Calculated properties

KClF2 [R-3m] by HSE06 (remark: without LO-TO splitting) → highest optical phonon frequency at Γ 481 cm⁻¹
Cs4Pb4Cl3F9 [P4mm] by at 0 K, PBEsol → largest linear electro-optic coefficient at constant strain 19.36 pm/V, max. n³r^S 125.2 pm/V, maximum clamped n³r/ε (ε along the applied field) 7.66 pm/V
Cu2SrO3 [Cmmm, #65] by vdW-DF-cx → net spin moment 0.0 μ_B/atom
TiMo3 [Pm-3n, #223] by PBEsol → polycrystalline Poisson's ratio ν (Hill average) 0.362, longitudinal wave velocity of the polycrystalline aggregate 6.005 km/s, polycrystalline transverse sound velocity 2.791 km/s, Debye temperature Θ_D from the average sound velocity 375.2 K
LuHTe [Pnma, #62] by r2SCAN+rVV10 → density 7.63 g/cm^3, energy above the convex hull of competing phases 101 meV per atom, cohesive energy 4.27 eV/atom
PtS [P4_2/mmc, #131], at 3 GPa by GFN1-xTB (tight binding) (remark: doubtful: it relaxed to a cell whose proportions differ from the given one's by over 8%) → volume per atom 18 Å³ per atom [measured: PtS (P42/mmc) at ambient pressure: volume 18.36 Å³/atom (diffraction)]
GeTe [Cmc21] by HSE06 → theoretical smallest direct gap 0.86 eV
Fe2Rb3O6 [P1, #1] by r2SCAN+U → density 3.84 g/cm^3
MgRh2Tl [P4/mmm] by r²SCAN → density 11.16 g/cm^3, cohesive energy 3.92 eV/atom, density of states at the Fermi level 0.35 per eV per atom
InScN2 [P4/nmm, #129] by PBEsol → minimum optical phonon frequency ω_min at the Γ point (imaginary modes negative) 114.9 cm⁻¹
W2Nb2Se5Te3 [P3m1, #156], substitutional Sb impurity at the Te site (site 1 of 3), 1 out of 9 by PET-OMat-S (machine-learned potential) (remark: doubtful: it includes the strain energy of another functional's geometry) → substitution energy 0.9 eV
CrMnCsF6 [P4_122, #91] by r2SCAN+U → max. AM spin splitting 0.14 eV, mean altermagnetic spin-splitting energy ⟨ΔE⟩ 0.025 eV, E(lowest non-altermagnetic order) − E(lowest altermagnetic order) 0.8 meV per magnetic atom